{"formula": "K2SrCdBiSb", "sg": "I2_12_12_1", "xc": "HSE06", "effective mass of electrons [m0]": 0.10}
{"formula": "ordered Ta0.3Nb0.7", "sg": "C2/m", "xc": "r2SCAN", "interband contribution to ε2 at 0.5 eV": 25, "interband contribution to ε2 at 0.75 eV": 9.4, "interband contribution to ε2 at 1 eV": 8.6, "interband contribution to ε2 at 1.25 eV": 10, "interband contribution to ε2 at 1.5 eV": 11, "interband contribution to ε2 at 2 eV": 13}
{"formula": "A15 Nb3Pt", "xc": "r2SCAN", "cell volume per atom [A^3/atom]": 17.3, "experiment": "volume = 17.13 Å³/atom (diffraction)"}
{"formula": "CaMn3Br8", "sg": "R-3m", "xc": "r²SCAN+U+rVV10 shifted to the HSE06 gap", "ordinary refractive index at 589 nm": 1.96, "refractive index at 589 nm for light polarized along c": 1.92}
{"formula": "Cr2(PO4)Br", "sg": "P21/c", "xc": "HSE06", "high-frequency dielectric constant ε∞": 3.42, "refraction index": 1.85, "birefringence magnitude": 0.088, "normal-incidence reflectance below the band gap": 0.089, "αe [Å³ per formula unit]": 12.4}
{"formula": "Sc2ZrAl", "sg": "P4/mmm", "xc": "r2SCAN", "cell volume per atom [A^3/atom]": 21.7}
{"formula": "a-Si40N40O20 (at.%)", "case": "W atom occupying a Si site, site average, Fermi energy at the valence-band edge, relative to body-centred cubic tungsten and elemental silicon", "xc": "r2SCAN", "remark": "the same calculation in HSE06 failed its lab check in oxides; a learned potential made the glass", "formation energy of the +2 charge state [eV]": 2.94, "formation energy of the +1 charge state [eV]": 2.91, "formation energy of the 0 charge state [eV]": 4.19, "formation energy of the -1 charge state [eV]": 6.62}
{"formula": "FeCoNi2", "sg": "Cmmm", "xc": "r2SCAN", "density of states at the Fermi energy [per eV per atom]": 0.65}
{"formula": "Rb2Zr(PO4)2", "sg": "P-3", "xc": "r2SCAN", "effective mass of electrons [m0]": 3.20}
{"formula": "PdAg2", "sg": "C2/m", "xc": "r2SCAN", "energy of the highest-frequency phonon mode [meV]": 23}
{"formula": "C7H7N3", "sg": "Pca2_1", "xc": "r²SCAN+rVV10", "mean C Bader volume [Å^3]": 10.1, "mean H Bader volume [Å^3]": 4.8, "mean N Bader volume [Å^3]": 17.5}
{"formula": "IrCu3", "sg": "P63/mmc", "xc": "r2SCAN", "cell volume per atom [A^3/atom]": 12.3}